| Element | First electron affinity (eV) |
|---|---|
| palladium | 0.56 |
| silver | 1.30 |
| bromine | 3.36 |
| barium | 0.14 |
| tellurium | 1.97 |
| ruthenium | 1.05 |
| mercury | unbound |
| lead | 0.36 |
| molybdenum | 0.75 |
| copper | 1.24 |